AuBe5-type ZrNi$_5$ by r2SCAN meta-GGA → P-wave velocity 6.13 km s⁻¹, transverse acoustic velocity 3.35 km s⁻¹, Debye temperature 482 K [expt.: Debye temperature = 485 K (AuBe5 type)]
A15 Nb$_3$Al by AM05 → P-wave velocity 5.46 km s⁻¹, transverse acoustic velocity 2.23 km s⁻¹, Debye temperature 280 K [expt.: longitudinal speed of sound = 5.76 km/s (polycrystal, 300 K), Debye temperature = 290 K]
amorphous Si58B32P10 oxide by r2SCAN+rVV10 (remark: a learned potential made the glass; the cells have voids) → compressional wave velocity 5.19 km s⁻¹, S-wave velocity 3.11 km s⁻¹
amorphous SiBMgON (24.6 at.% Si, 8.2 at.% B, 6.2 at.% Mg, 47.6 at.% O and 13.4 at.% N) by r2SCAN+rVV10 (remark: a learned potential made the glass) → compressional wave velocity 6.44 km s⁻¹, S-wave velocity 3.83 km s⁻¹
CsCl-type TmCd (Pm-3m) by DFT (PBE) → P-wave velocity 3.27 km s⁻¹, transverse acoustic velocity 1.75 km s⁻¹, Debye temperature 194 K
half-Heusler TiNiSn (F-43m) by AM05 → P-wave velocity 5.68 km s⁻¹, transverse acoustic velocity 3.18 km s⁻¹, Debye temperature 412 K [expt.: Debye temperature = 417 K (calorimetric, low-temperature specific heat)]
amorphous SiBaAlBON (31.1 at.% Si, 2.2 at.% Ba, 1.9 at.% Al, 1.9 at.% B, 49.1 at.% O and 13.9 at.% N) by r2SCAN+rVV10 (remark: a learned potential made the glass) → compressional wave velocity 5.90 km s⁻¹, S-wave velocity 3.53 km s⁻¹
FeGa$_3$ (P4$_2$/mnm, tetragonal) by BLYP → P-wave velocity 4.90 km s⁻¹, transverse acoustic velocity 2.89 km s⁻¹, Debye temperature 368 K [expt.: Debye temperature = 382 K (single crystal, calorimetric, T^3 term of heat capacity below 3 K)]